formula & space group & case & method & atomic volume [Å3/atom] & lab value \\
\hline
Cd6Se3TeS2 & P31m & - & HSE & 28.7 & - \\
Sn$_{5}$S$_{2}$SeTe$_{2}$ & No. 166 & - & optPBE-vdW & 29.1 & - \\
Au$_{2}$Ho$_{7}$Te$_{2}$ & No. 12 & - & r²SCAN & 27.2 & volume = 26.95 Å³/atom (273 K, diffraction) \\
SnNbHf$_{2}$S$_{8}$ & No. 10 & - & r²SCAN+D3(BJ) & 21.8 & - \\
NiCoFe$_{5}$ & No. 8 & -1.5% (100) biaxial strain & MEAM (force field) & 11.5 & - \\
Hg$_{3}$STe$_{2}$ & No. 36 & - & PET-OMAD-S (machine-learned potential) & 31.2 & - \\
Ga$_{6}$InAs$_{6}$Sb & No. 160 & 4 GPa & PET-OMat-S (machine-learned potential) & 24.0 & - \\
Hf5ZrN6 & C2/m & - & r²SCAN & 11.7 & - \\